r2SCAN shifted to the HSE06 gap + spin-orbit coupling run on Sr2AcPaO6 (P2_1/c) finished: refractive index (589 nm, nearly ⊥ ab plane) = 1.90, refractive index n along [010] at λ = 589 nm = 1.91, refractive index for 589 nm light polarised at an angle of 6° to the a-axis = 1.92
r2SCAN run on barium diselenite (BaSe2O5) (P2_1/c) finished: high-frequency dielectric constant = 3.33, ionic part of the relative permittivity = 6.04, index of refraction (n) = 1.82, birefringence = 0.037, optical reflectivity at photon energies below Eg = 0.085, electronic polarizability αe = 13.7 Å³ per formula unit
r2SCAN with HSE06 band edges run on tin(IV) selenite (Sn(SeO3)2) (P2_1/c), substitutional F impurity at the O site (F_O), site 4e at 0.28 0.16 0.2 finished: zero-phonon line energy E_ZPL for capture of an electron by the defect with charge +1 = 2.49 eV, dFC (electron capture, initial charge state +1) = 1.71 eV, average phonon energy for electron capture in charge state +1 = 48 meV, Huang–Rhys factor S (lower bound, electron capture, q = +1) = 35.5, classical energy barrier to non-radiative electron capture by the defect in charge state +1 = 0.09 eV
r2SCAN run on pyrite-type nickel diphosphide finished: N_3d(EF) of Ni in states/(eV·Ni atom) = 0.071, N_3p(EF) of P in states/(eV·P atom) = 0.040
vdW-DF3-opt2 run on TlHF2 (R-3m) finished: electron effective mass = 0.58 mₑ
r2SCAN+rVV10 with HSE06 band edges run on F-43m CdSe(110) on P21/m TiS3(001) finished: valence band offset Ev(CdSe) − Ev(TiS3) = -0.23 eV, conduction band offset Ec(CdSe) − Ec(TiS3) = 0.08 eV
r2SCAN+U run on Ba2TmCu3O6 (P4/mmm) finished: per-atom electron population of the occupied O(2p) states = 5.2, occupied O 2p band centre relative to the VBM = -2.73 eV
r2SCAN+rVV10 run on non-crystalline SnZnOx (Sn:Zn = 53:47) (remark: a learned potential made the glass; this method failed its lab check; its conductivities tend to be low) finished: harmonic (Allen-Feldman) thermal conductivity at 600 K = 0.904 W m⁻¹ K⁻¹
r2SCAN + spin-orbit coupling run on Rb2AgPBr6 (Fm-3m) finished: VB spin splitting = 0.00 meV, valence-band linear Rashba/Dresselhaus spin-splitting coefficient = 0.00 eV Å, spin-splitting energy ΔE (CB) = 0.00 meV, k-linear conduction-band spin-splitting coefficient = 0.00 eV Å
r2SCAN run on CaInF5 (Immm) finished: calculated V(∂Eg^dir/∂V) = -4.90 eV, bulk modulus = 70.2 GPa
r2SCAN run on CaCuSF (P4/nmm) finished: atomic volume = 15.0 A^3/atom
r2SCAN run on PtAgCu2 (P4/mmm) finished: mean density of states in a window of roughly ±0.4 eV centred on EF = 0.374 states/eV per atom
r2SCAN run on Li2HgSiTe4 (I-42m) finished: mass per unit volume = 5.11 g/cc, energy above the convex hull of competing phases = 5 meV atom⁻¹, energy of cohesion = 2.71 eV/atom
r2SCAN + spin-orbit coupling run on CuHg2GaTe4 (I-42m), conduction electrons (remark: The undoped crystal's own electrons and holes change the coefficient by 10 μV/K or more up to 10¹⁸ per cm³ at 300 K, up to 10¹⁸ at 600 K and up to 10¹⁹ at 900 K, and the second set's often at heavier doping and lower temperature too. Those values hang on the gap, and on giving electrons and holes the same relaxation time. r2SCAN usually makes a gap too narrow) finished: thermopower S with 1e+18 carriers/cm³ at 900 K = -71 μV/K, thermopower S with 1e+19 carriers/cm³ at 900 K = -104 μV/K
PBEsol run on 2H-silicon carbide (P6_3mc), +0.75% biaxial strain in the (11-20) plane finished: atomic volume = 10.5 A^3/atom [experiment: unstrained SiC (P63mc): volume = 10.34 Å³/atom (diffraction)]
r2SCAN+U and HSE06 run on MoSiP3O11 (R-3c) finished: max. polar LO freq. = 1308 1/cm
r2SCAN run on Ca2Au4GaAl3 (P-4m2) finished: per-atom electron population of the occupied Au(5d) states = 9.6, occupied Au 5d band centre relative to EF = -5.44 eV, per-atom electron population of the occupied Ga(4s) states = 1.3, occupied Ga 4s band centre relative to EF = -6.52 eV, per-atom electron population of the occupied Ga(4p) states = 2.6, occupied Ga 4p band centre relative to EF = -3.24 eV
r2SCAN shifted to the HSE06 gap run on TbTmCu2O2Se2 (P4mm) finished: static refractive index n(0) = 2.59, high-frequency dielectric constant = 6.71, refractive index at 589 nm = 2.77, double refraction at long wavelengths = 0.080, birefringence Δn at 589 nm = 0.139, lowest photon energy with direct absorption coefficient α_dir ≥ 1 μm⁻¹ = 2.40 eV
r2SCAN run on RhPS (Pca2_1) (remark: signs depend on the cell's orientation) finished: 33 component of the linear electro-optic tensor r = -0.82 pm/V, 23 component of the linear electro-optic tensor r = 0.35 pm/V, 13 component of the linear electro-optic tensor r = 0.32 pm/V, 51 component of the linear electro-optic tensor r = 0.27 pm/V, 42 component of the linear electro-optic tensor r = 0.13 pm/V
r2SCAN run on Ag2Au4Ga3 (Cmce) finished: unscreened plasma energy of the conduction electrons = 5.33 eV, minimum unscreened plasma energy over polarizations = 4.98 eV, −Re(ε)/Im(ε) at a wavelength of 633 nm = 1.1, αs (opaque sample) = 24 %, daylight transmittance of a 10 nm film = 27 %, width of the photon-energy range with hyperbolic dispersion = 0.00 eV
r2SCAN run on NdTiGe (P4/nmm) (remark: 4f moments left out; the magnetic order is undecided) finished: largest atomic magnetic moment = 0.79 μ_B, saturation magnetization = 0.28 T, abs((N_↑ − N_↓)/(N_↑ + N_↓)) at EF = 21 %, energy by which FM order is favored over the best competing order = 0.0 meV per magnetic atom [experiment: ordered moment = 2.48 μB (for Nd, at 2 K, by neutron diffraction, on a powder)]
r2SCAN+rVV10 run on romarchite (stannous oxide) finished: bulk elastic modulus = 46 GPa [experiment: bulk modulus = 35 GPa (powder, energy-dispersive X-ray diffraction under pressure)]
r2SCAN + spin-orbit coupling run on BeGeP2 (I-42d) (remark: The undoped crystal's own electrons and holes change the coefficient by 10 μV/K or more up to 10¹⁸ per cm³ at 900 K, and the second set's often at heavier doping and lower temperature too. Those values hang on the gap, and on giving electrons and holes the same relaxation time. r2SCAN usually makes a gap too narrow. HSE06 gives these bands a gap of 1.58 eV) finished: intrinsic a-axis conductivity normalised by the relaxation time τ at 600 K = 0.00014 ×10¹⁸ per Ω m s, intrinsic a-axis conductivity normalised by the relaxation time τ at 900 K = 0.011 ×10¹⁸ per Ω m s, intrinsic electrical conductivity in the c direction divided by the relaxation time at 600 K = 0.00010 ×10¹⁸ per Ω m s, intrinsic electrical conductivity in the c direction divided by the relaxation time at 900 K = 0.0079 ×10¹⁸ per Ω m s
r2SCAN+U run on manganese metastannate (MnSnO3) (R-3c) finished: per-atom electron population of the occupied Mn(3d) states = 5.2, occupied Mn 3d band centre relative to the VBM = -2.26 eV, per-atom electron population of the occupied Sn(5s) states = 0.6, occupied Sn 5s band centre relative to the VBM = -7.25 eV, per-atom electron population of the occupied Sn(5p) states = 0.9, occupied Sn 5p band centre relative to the VBM = -4.73 eV
r2SCAN+D3(BJ) run on HfZrVTeSe5 (P1) finished: mean density of states in a window of roughly ±0.4 eV centred on EF = 0.378 states/eV per atom, spin polarisation in the vicinity of the Fermi level = 64.55 %, maximum atom-resolved spin moment = 1.563 μ_B, mixing energy relative to HfZrVTe6 and HfZrVSe6 in the R3 structure = 2.724 meV atom⁻¹
PBEsol run on indium bismuthide (InBi) (P4/nmm), substitutional Se impurity at the In site (Se_In), 1 in 16 finished: mean density of states in a window of roughly ±0.4 eV centred on EF = 0.411 states/eV per atom
r2SCAN run on CaMg6Zn6 (Immm) finished: ρλ along the worst axis = 15.1 ×10⁻¹⁶ Ω m²
HSE06 + spin-orbit coupling run on YAgZnF6 (P-31c), conduction electrons finished: highest power factor normalised by the relaxation time at 300 K = 3.0 ×10¹⁰ W/(m K² s), highest power factor normalised by the relaxation time at 600 K = 9.0 ×10¹⁰ W/(m K² s)
r2SCAN+rVV10 run on Y4MgS2 (Cmcm) finished: saturation magnetization = 0.033 T, degree of spin polarisation at the Fermi energy = 1 %
r2SCAN run on Li3Ho5S8 (I4/mmm) finished: modulus of rigidity (G) = 51.4 GPa, Young's modulus of elasticity = 127 GPa
r2SCAN with HSE06 band edges run on KNa2P3O9 (P-1), O vacancy (V_O), site 2i at 0.26 0.58 0.87, in the growth that favours it most (remark: further charges may be stable; From another starting structure this defect rearranged the whole cell, so a lower form exists, its energies are upper limits, and its levels may be wrong) finished: formation energy E_f of the defect with charge +2 for a Fermi level at the top of the valence band = -2.67 eV, formation energy E_f of the defect with charge +1 for a Fermi level at the top of the valence band = -1.04 eV, formation energy E_f of the defect with charge 0 for a Fermi level at the top of the valence band = 0.93 eV
r2SCAN run on pyrochlore terbium stannate finished: per-atom electron population of the occupied Tb(5d) states = 1.1, occupied Tb 5d band centre relative to the VBM = -2.47 eV, per-atom electron population of the occupied Sn(5s) states = 0.6, occupied Sn 5s band centre relative to the VBM = -6.13 eV, per-atom electron population of the occupied Sn(5p) states = 0.9, occupied Sn 5p band centre relative to the VBM = -3.59 eV